Formula; Functional; Electronic heat capacity coefficient γ [mJ/(mol K²)]; observed
B31 nickel monosilicide (NiSi); PBEsol+DMFT; 1.186; Sommerfeld coefficient 1.73 mJ/(mol K²)